Formula & Space group & Case & Functional & Remark & Result & expt. \\
\hline
K$_3$Sc(PO$_4$)$_2$ & P$\bar{3}$ & - & DFT (r2SCAN) & - & single-crystal elastic constant C15 7.5 GPa & - \\
LaAlSe$_2$ & Pmn2$_1$ & - & DFT-PBEsol & - & calculated density 5.749 g cm⁻³; average nearest-neighbour interatomic distance 2.693 Å; lattice parameter along the a axis 4.108 Å; unit-cell parameter b 7.719 Å; c lattice constant 5.899 Å; average distance from the Al site to its first coordination shell 2.467 Å & - \\
NaGdRhH$_6$ & F$\bar{4}$3m & - & DFT (r2SCAN) & - & total magnetic moment per atom 0.00 μ_B/atom & - \\
Mo$_2$OsIrN & Pmma & - & DFT (r2SCAN) & - & calculated density 15.32 g cm⁻³; formation energy ΔE$_{cp}$ relative to the most competing phases 24 meV atom⁻¹; cohesion energy 6.61 eV atom⁻¹; density of states at the Fermi level 0.38 per eV per atom & - \\
stannite copper zinc tin selenide & - & hydrogen interstitial & r2SCAN with HSE06 band edges & - & charge-state transition level (+1/0) referenced to the VBM 0.60 eV; charge-state transition level (+1/0) under the CBM 0.01 eV & - \\
Cr2PdTe6 & P-31m & at 2 GPa & PBEsol+DMFT & - & largest screened d-shell local moment in the paramagnetic phase 3.001 μB; largest instantaneous d-shell moment m$_{inst}$ 3.283 μB & - \\
Rb$_2$SrThS$_4$ & P2/m & rubidium-on-strontium antisite & r2SCAN+rVV10 with HSE06 band edges & further charges may be stable & charge-state transition level (0/-1) referenced to the VBM 0.81 eV; charge-state transition level (0/-1) under the CBM 2.39 eV & - \\
BaSbF7 & P-1 & 121Sb Mössbauer spectrum & DFT (r2SCAN) & - & Sb isomer shift relative to InSb 10.05 mm/s; Sb quadrupole interaction eQV_zz 0.50 mm/s; EFG tensor eigenvalue V$_{zz}$ for Sb -1.13 ×10²¹ V/m²; Sb-site field-gradient asymmetry parameter 0.62 & - \\
ordered ZnW$_{0.5}$Mo$_{0.5}$O$_3$ & P2$_1$/c & - & r2SCAN+U & - & Curie point 81 K; T$_{MF}$ 123 K; paramagnetic Curie–Weiss temperature 79 K; spin wave (SW) bandwidth W$_{SW}$ 82 meV; spin-wave stiffness constant D 62 meV Å²; exchange constant A 0.92 pJ/m & - \\
Zn$_2$In$_2$S$_5$ & R3m & - & PBE0 & - & lattice parameter along the a axis 3.893 Å; c lattice constant 45.729 Å & a = 3.85, c = 46.27 Å (diffraction) \\
actinium triiodide (AcI$_3$) & P$\bar{3}$1m & without spin polarization & r2SCAN+rVV10 & - & volume 51.0 Å3/atom & - \\
RhCu$_3$Ga$_3$ & P6$_3$/m & - & DFT (r2SCAN) & - & plasma frequency 5.19 eV; root-mean-square Fermi velocity 6.05 ×10⁵ m/s; figure of merit ρ$_{0λ}$ 12.0 ×10⁻¹⁶ Ω m²; smallest principal plasma frequency 4.24 eV; largest principal plasma frequency 6.71 eV; best-axis ρλ 7.85 ×10⁻¹⁶ Ω m² & - \\
K$_2$LiTi$_5$O$_{12}$ & P1 & - & r2SCAN+U & - & calculated density 3.25 g cm⁻³; formation energy ΔE$_{cp}$ relative to the most competing phases 73 meV atom⁻¹ & - \\
La$_4$Pd$_2$Zn$_2$BC & I4/mmm & under uniaxial strain of +2.4% in the [100] direction, other dimensions fixed & DFT (r2SCAN) & - & lowest zone-center optical phonon frequency (negative if imaginary) 15.28 cm⁻¹ & - \\
C10H10Cl4N6Zn & Cmc21 & - & r2SCAN+rVV10 & - & ⟨V$_{Bader}$⟩(Zn) 12.2 Å3; ⟨V$_{Bader}$⟩(C) 9.8 Å3; ⟨V$_{Bader}$⟩(N) 14.4 Å3; ⟨V$_{Bader}$⟩(H) 4.8 Å3; ⟨V$_{Bader}$⟩(Cl) 32.8 Å3 & - \\
Sc$_5$Ir$_6$Sn & Immm & - & DFT (r2SCAN) & - & ρλ along the worst axis 93.5 ×10⁻¹⁶ Ω m²; transport spin polarization P$_t$ 78 % & - \\
BTON (BaTaO$_2$N) & P4/mmm & - & hybrid DFT (HSE06) & - & computed electronic band gap 1.53 eV & BaTaO2N (cubic perovskite, Pm-3m): band gap = 1.8 eV (powder, diffuse reflectance) \\
HoPdBi & F-43m & interstitial H, in the growth that favours it most & r2SCAN with HSE06 band edges & - & formation energy (charge +1, Fermi level at VBM) 1.75 eV; formation energy (charge 0, Fermi level at VBM) 1.51 eV; formation energy (charge -1, Fermi level at VBM) 1.52 eV & - \\
Ca$_2$Sc$_3$Sn$_4$ & P2$_1$/c & - & DFT (r2SCAN) & - & net magnetization 0.046 T; DOS spin polarization at E$_F$ 34 % & - \\
YHfRh & Imma & - & DFT (r2SCAN) & - & unscreened free-carrier plasma energy ħω_p 3.53 eV; minimum unscreened plasma energy over polarizations 3.31 eV; lowest plasmon excitation energy 14.12 eV; solar absorptance at zero transmittance 44 %; T$_{lum}$ (film thickness 10 nm) 24 %; hyperbolic window width 0.00 eV & - \\
YIn2Al & P4/mmm & - & DFT (r2SCAN) & - & ρλ along the worst axis 13.3 ×10⁻¹⁶ Ω m² & - \\
ordered HgBr$_{0.75}$Cl$_{0.75}$I$_{0.5}$ & Fmm2 & - & PBEsol+D3(BJ) & doubtful: it includes the strain energy of another functional's geometry & heat of formation -0.68 eV atom⁻¹ & - \\
Cd3Zn2S4Se & R3m & -1% uniaxial strain along [11-20] & Stillinger-Weber (force field) & - & volume 23.0 Å3/atom & - \\
HfGeS & I4/mmm & - & DFT (r2SCAN) & - & interband ε$_2$ averaged over 800–2500 nm 5.7 & - \\